First-principles data

Compound; Space group; Case; Method; Result; measured
TiSn; P6/mmm; -; PBEsol+DMFT; Sommerfeld coefficient γ 9.452 mJ/(mol K²); -
Y₃Rh₄Sn₄; Immm; -; r²SCAN; "energy above the convex hull 147 meV/atom; E_coh 5.03 eV per atom; electronic density of states at the Fermi level N(EF) 0.52 per eV per atom; unenhanced Sommerfeld coefficient γ 13.4 mJ/(mol K²); theoretical density 8.10 g/cm³; heat of formation with spin-orbit effects included -0.740 eV per atom"; -
CuMnSe₂; P4̄m2; -; r²SCAN; "energy above the convex hull 30 meV/atom; E_coh 3.59 eV per atom; electronic density of states at the Fermi level N(EF) 0.43 per eV per atom; unenhanced Sommerfeld coefficient γ 4.04 mJ/(mol K²); theoretical density 5.17 g/cm³"; -
Na₂Zn₇Sn₂As₈; P4̄m2; -; a learned potential, harmonic, at constant volume, without any electrons' part, on a structure that the potential relaxed and DFT didn't; harmonic vibrational heat capacity at T = 298 K using a machine-learning force field (MLFF) 450 J/(mol K); -
BaAg₂In; P6₃/mmc; -; r²SCAN; "energy above the convex hull 48 meV/atom; E_coh 2.86 eV per atom; electronic density of states at the Fermi level N(EF) 0.56 per eV per atom; unenhanced Sommerfeld coefficient γ 5.28 mJ/(mol K²); theoretical density 6.72 g/cm³"; -
Zn2TiO4; Fd-3m; -; r²SCAN; "phonon entropy at 50 K 6.3 J/(mol K); phonon entropy at 100 K 30.8 J/(mol K); phonon entropy at 200 K 88.9 J/(mol K); phonon entropy at 298 K 139.3 J/(mol K); phonon entropy at 600 K 245.0 J/(mol K); phonon entropy at 1000 K 330.4 J/(mol K)"; standard entropy = 35.4 cal/(mol K) (spinel, 298 K)
(111)-oriented Rh₃Sn surface; Pm3̄m; 4.5 Å thick; PBEsol+DMFT; Sommerfeld coefficient γ 13.832 mJ/(mol K²); -
LiBr·H₂O; Cmcm; -; r²SCAN; "phonon entropy at 50 K 12.5 J/(mol K); phonon entropy at 100 K 37.0 J/(mol K); phonon entropy at 200 K 77.5 J/(mol K); phonon entropy at 298 K 108.0 J/(mol K); phonon entropy at 600 K 171.0 J/(mol K); phonon entropy at 1000 K 222.5 J/(mol K)"; standard entropy = 112.4 J/(mol K) for LiH2BrO (298.15 K, calorimetry)
Ca₂Pd₄ZnSi₃; P4̄m2; -; r²SCAN; "energy above the convex hull 24 meV/atom; E_coh 4.36 eV per atom; electronic density of states at the Fermi level N(EF) 0.46 per eV per atom; unenhanced Sommerfeld coefficient γ 10.9 mJ/(mol K²); theoretical density 6.14 g/cm³"; -
Ti2FeAl3; P63/mmc; -; PBEsol+DMFT; Sommerfeld coefficient γ 22.566 mJ/(mol K²); -
Ba₂SbCl; R3̄m; -; PET-OMAD-S (machine-learned potential); "lowest zone-centre optic mode frequency (negative when imaginary) 71.01 cm-1; average linear CTE at 300 K 26.82 ppm/°C; heat-capacity-weighted average of the mode Grüneisen parameters at 300 K 1.629; isobaric heat capacity Cp at T = 300 K 102.24 J/(mol K); entropy at 298.15 K 200.56 J/(mol K)"; -
LaMgPtZn₂; Imm2; -; r²SCAN; "energy above the convex hull 43 meV/atom; E_coh 3.49 eV per atom; electronic density of states at the Fermi level N(EF) 0.56 per eV per atom; unenhanced Sommerfeld coefficient γ 6.65 mJ/(mol K²); theoretical density 7.92 g/cm³; heat of formation with spin-orbit effects included -0.627 eV per atom"; -
Y₂ZnTe; R3̄m; -; r2SCAN+rVV10; "energy above the convex hull 89 meV/atom; E_coh 4.13 eV per atom; electronic density of states at the Fermi level N(EF) 0.63 per eV per atom; unenhanced Sommerfeld coefficient γ 5.96 mJ/(mol K²); theoretical density 5.69 g/cm³; heat of formation with spin-orbit effects included -0.907 eV per atom"; -
LaNi₂BiAs; P4/nmm; -; PBEsol+DMFT; Sommerfeld coefficient γ 4.820 mJ/(mol K²); -
ScZrTi; P6̄m2; -; r²SCAN; "energy above the convex hull 83 meV/atom; E_coh 4.73 eV per atom; electronic density of states at the Fermi level N(EF) 0.96 per eV per atom; unenhanced Sommerfeld coefficient γ 6.78 mJ/(mol K²); theoretical density 4.76 g/cm³"; -
K₄Np₃VS₈; R3̄m; -; r2SCAN+rVV10; "energy above the convex hull 20 meV/atom; E_coh 4.78 eV per atom; electronic density of states at the Fermi level N(EF) 0.20 per eV per atom; unenhanced Sommerfeld coefficient γ 7.7 mJ/(mol K²); theoretical density 4.83 g/cm³; heat of formation with spin-orbit effects included -1.758 eV per atom"; -
Nb₂CN; Cmc2₁; -; PBEsol+DMFT; Sommerfeld coefficient γ 5.096 mJ/(mol K²); -
Ti₂Al₅; C2/m; -; PBEsol+DMFT; Sommerfeld coefficient γ 11.970 mJ/(mol K²); -
Ta₂Fe; P3̄m1; -; r²SCAN; "energy above the convex hull 144 meV/atom; E_coh 6.78 eV per atom; electronic density of states at the Fermi level N(EF) 0.84 per eV per atom; unenhanced Sommerfeld coefficient γ 5.97 mJ/(mol K²); theoretical density 14.76 g/cm³; heat of formation with spin-orbit effects included 0.070 eV per atom"; -
Ba₃HfIr₂O₉; P6₃/mmc; -; r²SCAN; "heat capacity Cv at 50 K 69 J/(mol K); heat capacity Cv at 100 K 153 J/(mol K); heat capacity Cv at 200 K 253 J/(mol K); heat capacity Cv at 298 K 303 J/(mol K); heat capacity Cv at 600 K 352 J/(mol K); heat capacity Cv at 1000 K 366 J/(mol K)"; -
Mg4Pt2InGe; P-6m2; -; r²SCAN; "energy above the convex hull 31 meV/atom; E_coh 3.66 eV per atom; electronic density of states at the Fermi level N(EF) 0.16 per eV per atom; unenhanced Sommerfeld coefficient γ 3.04 mJ/(mol K²); theoretical density 7.50 g/cm³; heat of formation with spin-orbit effects included -0.588 eV per atom"; -
LaMn₂Ga₂C; P4/mmm; -; PBEsol+DMFT; Sommerfeld coefficient γ 72.06 mJ/(mol K²); -
Hf2NbSe2Te4; P3m1; -; PBEsol+DMFT; Sommerfeld coefficient γ 10.674 mJ/(mol K²); -
lanthanum fluoride sulfide (LaSF); P6₃/mmc; -; r²SCAN; "phonon entropy at 50 K 8.1 J/(mol K); phonon entropy at 100 K 27.9 J/(mol K); phonon entropy at 200 K 64.2 J/(mol K); phonon entropy at 298 K 90.6 J/(mol K); phonon entropy at 600 K 140.4 J/(mol K); phonon entropy at 1000 K 177.9 J/(mol K)"; -